- AgCd2GaTe4 (space group Pmn21): PBEsol transverse speed of sound in a polycrystal 1.614 km/s, elastic Debye temperature 170.1 K
- monoclinic hafnia (space group P21/c), Y_Hf-Lu_Hf associate: PBE0 (remark: the host may rearrange around Lu_Hf–Y_Hf(+1); the host may rearrange around Y_Hf(+1)) binding energy (positive if they attract) (Lu_Hf(0) + Y_Hf(+1) → Lu_Hf–Y_Hf(+1)) 1.13 eV
- ScWMo (space group Imma): r2SCAN unscreened plasma energy of free electrons 5.45 eV, least unscreened plasma energy over polarisations 5.34 eV, lowest plasmon 10.36 eV, sunlight absorbed by an opaque piece 34 %, daylight through a 10 nm film 13 %, width of hyperbolic range 0.00 eV
- CsYCuBr5 (space group C2/c): r²SCAN+rVV10 energy above hull 70 meV/atom, cohesive energy 3.73 eV/atom, density 4.15 g/cm³
- MnFeAl4 (space group P4/mmm): r2SCAN largest atomic moment 2.89 μB, magnetisation 0.00 T, size of the spin polarisation at Fermi level 0.00 %, lead of parallel spins over the best other order -14 meV per magnetic atom
- calcium cyanamide (CaCN2) (space group C2/m): PBEsol volume 14 Å³/atom; vs lab value: CaCN2 (R-3m): volume 14.54 Å³/atom (diffraction)
- a-Si0.52La0.25Ba0.23O1.65: r²SCAN+rVV10 (remark: a learned potential made the glass) harmonic heat capacity (500 K) 0.522 J/(g K), harmonic heat capacity (600 K) 0.546 J/(g K)
- AgCuTiSe3 (space group P21/m): r2SCAN mean electron mass 1.70 m_e
- AgAlTiS4 (space group C2): HSE06 mean distance from the Ti site to its 4 nearest neighbours 2.275 Å
- Cs2KU2Si4O14 (space group P2/m): r²SCAN+U net spin moment (with spin-orbit coupling) 0.96 μB per formula unit
- SnSTe (space group Imma), (110) surface, 11.1 Å film: PBEsol surface electron affinity 5.3 eV
- 3C-SiC (100) covered by LaIr5: r2SCAN interface energy 0.71 J/m²
- CoNi7Si8 (001) (space group P-1), Ni4Si4-terminated, with CoNi3Si4 beneath: r2SCAN outer atoms move out from slab middle (Si) -0.10 Å, outer atoms move out from slab middle (Ni) -0.16 Å
- RbCdP (space group P-6m2): PBEsol shear modulus (Hill average) 19.70 GPa, Young's modulus (Hill average) 49.15 GPa, elastic constant C11 92.60 GPa, elastic constant C12 36.50 GPa, elastic constant C13 7.53 GPa
- barium thiocyanate (Ba(SCN)2) (space group C2/c), hole-type charge carriers: r²SCAN + spin-orbit coupling (remark: The holes are so heavy that they may hop rather than move in bands, which the calculation assumes) highest power factor over relaxation time (300 K) 9.0 ×10¹⁰ W/(m K² s), highest power factor over relaxation time (600 K) 12 ×10¹⁰ W/(m K² s), highest power factor over relaxation time (900 K) 13 ×10¹⁰ W/(m K² s)
- CeMgN2 (space group Pnma): HSE06 calculated least direct gap 1.55 eV, calculated band gap with spin-orbit coupling 1.47 eV
- Pb7TeO13 (space group R3m): r2SCAN calculated least direct gap with spin-orbit coupling 1.65 eV
- ordered Si3.5Ge1.5C2 (space group R3), neutral V_C (site 2 of 2), 42-atom supercell, elemental reference states: HSE06 (remark: doubtful: it includes the strain energy of another functional's geometry) defect formation energy 2.1 eV
- Ca3Zn2Al9 (space group Immm): r2SCAN resistivity times mean free path along worst axis 22.6 ×10⁻¹⁶ Ω m²
- barium hexafluorohafnate (BaHfF6) (space group Cmme), V_F, crystallographic site 16o, (x, y, z) = (0.19, 0.13, 0.75): r²SCAN with HSE06 band edges (remark: further charges may be stable) transition level above valence band (+1/0) 8.13 eV, transition level below conduction band (+1/0) 1.40 eV, transition level above valence band (0/-1) 8.42 eV, transition level below conduction band (0/-1) 1.11 eV
- Mg2AuGaSe4 (space group I-42m), electrons: HSE06 + spin-orbit coupling Seebeck coefficient at 900 K (doping 1e+18 per cm³) -402 μV/K, Seebeck coefficient at 900 K (doping 1e+19 per cm³) -213 μV/K, Seebeck coefficient at 900 K (doping 1e+20 per cm³) -75 μV/K
- Pb5SnBr12 (space group C2/m): r²SCAN+rVV10 electron mass (along a) 0.34 m_e, electron mass (along b) 0.34 m_e, electron mass (normal to the ab plane) 2.1 m_e
- rhodium monoarsenide (RhAs) (space group P63/mmc): PBEsol calculated band gap 0.0 eV; vs lab value: RhAs (B31, Pnma): band gap 0 eV (a metal, no gap)
- BaTaSbO6 (space group P-31c): r2SCAN nearest neighbours (Sb–O) 1.99 Å, nearest neighbours (Ta–O) 2.00 Å, nearest neighbours (Ba–O) 2.73 Å